DFT results

| formula | space group | case | functional | remark | result | expt. |
|---|---|---|---|---|---|---|
| Sr3WO6 | C2/m | - | r²SCAN | - | electron Frohlich coupling 3.68; electron polaron binding 223 meV; electron polaron mass 2.8 m_e; hole Frohlich coupling 5.75; mean longitudinal polar phonon 57 meV | - |
| Fe$_{2}$AlB$_{2}$ MAB phase | - | shear strain of +1.8% between the [100] and [001] directions | GGA-PBEsol | - | calculated band gap 0.00 eV | unstrained Fe2AlB2 (Cmmm): band gap = 0 eV (metallic, no gap) |
| amorphous Si–N–O (36.4 at.% Si, 18.2 at.% N and 45.5 at.% O) | - | native oxygen interstitial, site-averaged | HSE | this method failed its lab check in oxides; a learned potential made the glass; HSE06 spreads holes too much in silica | effective correlation energy U (charge -1) -0.71 eV | - |
| 211 MAX phase Nb$_{2}$AlC | - | - | r²SCAN | - | mean linear thermal expansion at 300 K 6.4 ppm/K; mean linear thermal expansion from 300 to 1000 K 7.4 ppm/K; fully quasi harmonic thermal expansion at 300 K 6.5 ppm/K; electrons part of thermal expansion 0.1 ppm/K; mean Gruneisen parameter at 300 K 1.48; thermal pressure at 300 K 3.4 MPa/K | linear thermal expansion coefficient = 8.1 10⁻⁶/K (211 MAX phase, polycrystal, dilatometry) |